Computed values

Compound  Space group  System  Functional  Remark  Result  lab value
L10 MnPd  P4/mmm  -1.5% uniaxial strain along [110]  GGA-PBEsol  -  volume 14.1 Å^3/atom  unstrained MnPd (P4/mmm): volume 14.84 Å³/atom (diffraction)
rhombohedral CuS  #166  -  r²SCAN  -  Fermi velocity (RMS average) 4.14 10⁵ m/s; a-axis plasma frequency 4.66 eV; plasma frequency along the b axis 4.66 eV; Drude plasma frequency for E ∥ c 2.52 eV  -
tetragonal Zr5Ga  #123  -  r²SCAN  -  hyperbolic bandwidth 0.00 eV; average interband dielectric loss factor ε″ over the 800–2500 nm band 43  -
orthorhombic ZnAu2O4  #48  -  the learned potential PET-MAD, at its own relaxed structure and not DFT's  -  mean atomic volume of the MLFF-optimized structure 14.64 Å^3/atom; ML-potential energy of formation for structures optimised with the same potential -0.434 eV atom⁻¹; MLIP energy above competing phases (MLIP-relaxed structures) 165 meV/atom  -
orthorhombic BeGeN2  #33  substitutional C on the N site, 4a site at (0.09, 0.63, 0.39)  r2SCAN with HSE06 band edges  -  trap level E_t − E_v (+/0) 0.36 eV; trap depth E_c − E_t (+/0) 4.66 eV; trap level E_t − E_v (0/-) 1.58 eV; trap depth E_c − E_t (0/-) 3.44 eV  -
SrZr4(PO4)6  R-3  Sr 3d5/2 core level  HSE  -  electron binding energy with the valence band edge E_v taken as zero 130.40 eV  -
monoclinic AgAsSe3F6  #12  negative charge carriers (e⁻)  r2SCAN with spin–orbit coupling  -  S (300 K, doping 1e+18 cm⁻³) -586 μV/K; S (300 K, doping 1e+19 cm⁻³) -389 μV/K; S (300 K, doping 1e+20 cm⁻³) -198 μV/K; S (300 K, doping 1e+21 cm⁻³) -56 μV/K  -
orthorhombic Hf2AlGe3(102)  #38  -  r²SCAN  -  E_surf 1.40 J/m²  -
tetragonal PtAl8  #139  -  r²SCAN  -  PDOS(E_F) of platinum 5d orbitals per eV per atom of Pt 0.26; PDOS(E_F) of aluminum 3p orbitals per eV per atom of Al 0.27  -
ZrTiCu2Al2  I-42d  -  HSE  -  calculated energy gap 0.00 eV  -
Mg2NiCu3  R-3m  on the lattice of Mg2IrCu3  r²SCAN  -  calculated energy gap 0.00 eV  -
monoclinic C12H9FOS2  #4  -  r2SCAN+rVV10  -  effective mass of electrons 5.60 m_e  -
rhombohedral Ca4Pt2Cu  #166  -  r²SCAN  -  bulk modulus K 54 GPa  -
ε1-Cu3Ge  #59  -  HSE  -  minimum optical phonon frequency ω_min at the Γ point (imaginary modes negative) 99.84 cm⁻¹  -
monoclinic CoVS3  #11  -  r2SCAN+rVV10  -  effective mass of electrons 1.80 m_e  -
monoclinic SrZn2(AsO4)2  #14  vacant O site, Wyckoff 4e, x = 0.06, y = 0.63, z = 0.62  DD-RSH-CAM  further charges may be stable  trap level E_t − E_v (2+/0) 3.74 eV; trap depth E_c − E_t (2+/0) 3.96 eV  -
monoclinic Nd2SiO5  #14  temperature: 300  HSE  -  phonon thermal conductivity in the direction of highest conductivity at room temperature from HSE06 Boltzmann transport calculations 4.00 W/mK; mean phonon thermal conductivity κ_ph at room temperature for isotopically pure material (Boltzmann transport, HSE06) 3.41 W/mK; Γ_4ph/Γ_total of heat-carrying modes (300 K, BTE, HSE06) 5.2 %; κ-weighted median phonon MFP (HSE06, BTE, 300 K) 34.1 nm; a-axis lattice thermal conductivity at room temperature (BTE, HSE06) 3.37 W/mK; HSE06-BTE κ_l ∥ b at room temperature 2.82 W/mK  thermal conductivity 2.26 W/(m K) (polycrystal, 295 K, hot disk)
monoclinic C10H6B2F4N4  #12  at 2 GPa  GW (G₀W₀@r2SCAN)  -  calculated lowest direct band-gap energy E_dir 6.489 eV  -
tetragonal Ti2MoGe  #123  -  r²SCAN  -  germanium 4p occupation number per atom 3.2; normalized first moment of the occupied Ge 4p projected density of states about E_F -3.69 eV  -
orthorhombic Ag4Au8In  #25  -  r²SCAN  -  unscreened free-electron (Drude) plasma energy 6.63 eV; unscreened plasma energy (minimum over polarisation directions) 5.62 eV; localized surface plasmon resonance quality factor −ε_1/ε_2 at 633 nm 2.9; solar absorptance α_s (opaque) 20 %; visible light transmittance of a 10 nm film 49 %; hyperbolic bandwidth 0.00 eV  -
tetragonal ThMnSiN(102)  #129  -  r²SCAN  -  workfunction 3.95 eV  -
orthorhombic Ba2Cu3O5  #65  -  r²SCAN  -  bulk modulus K 105 GPa  -
TaMnCo6  Fm-3m  double counting: fixed, bands: r2scan, kelvin: 600  r2SCAN+DMFT at 600 K with a fixed double counting, paramagnetic, with an assumed rate for phonons  -  ρ_DMFT(600 K) 50 μΩ-cm; DFT+DMFT thermopower S(600 K) 14 μV/K  -
cubic Mg6TiO8  #225  -  r²SCAN  -  Frohlich constant for electrons 5.81; valence-band Fröhlich constant 6.44; average longitudinal optical (LO) phonon energy 85 meV  -
amorphous Al0.94Zr0.06OxNy (N/(N+O) = 0.12)  -  -  r2SCAN+rVV10  a learned potential made the glass  harmonic lattice specific heat C_V at 500 K 0.947 J/(g K); harmonic lattice specific heat C_V at 600 K 0.997 J/(g K)  -
orthorhombic Mg5Pt  #63  -  r²SCAN  -  Re ε_r at 633 nm wavelength -22; imaginary part of the dielectric function at 633 nm 12  -
orthorhombic CoIrPd  #59  -  r²SCAN  -  electric field gradient V_zz at Co -1.80 ×10²¹ V/m²; EFG asymmetry parameter η at the Co site 0.75; modulus of the cobalt nuclear quadrupole coupling e²Qq/h 18.3 MHz; Co NQR frequency ν_NQR (highest line) 3.68 MHz; electric field gradient V_zz at Pd 0.96 ×10²¹ V/m²  -
tetragonal Ba2MgGe2O7  #113  temp. 600 K  r²SCAN  -  lattice thermal conductivity κ_L of an individual 100 nm crystallite along the a axis 1.4 W/mK; b-axis κ_ph within one 100 nm crystallite 1.4 W/mK; grain-interior phonon thermal conductivity parallel to c at 100 nm grain size 1.1 W/mK  -
cubic ThTe(111)  #221  terminated by a half-occupied layer of Th, with Te beneath  r2SCAN+rVV10  -  mean of the two principal surface stresses (tension positive) 1.5 N/m  -
orthorhombic BaTi2O5  #62  substitutional Ta on the Ti site, 4c site at fractional coordinates (0.27, 0.25, 0.9), growth optimized for forming this defect  r2SCAN with HSE06 band edges  further charges may be stable  E_form (E_F at midgap) -1.12 eV  -
monoclinic In2Sn3S7  #11  -  HSE06 with spin–orbit coupling  -  σ/τ at zero doping and T = 600 K 0.00034 ×10¹⁸ per Ω m s; σ/τ at zero doping and T = 900 K 0.015 ×10¹⁸ per Ω m s  -
Sc2HfB6  P6/mmm  -  r²SCAN  -  density of states at the Fermi energy including spin-orbit interaction 0.24 per eV per atom; SOC-corrected cohesive energy 6.66 eV atom⁻¹  -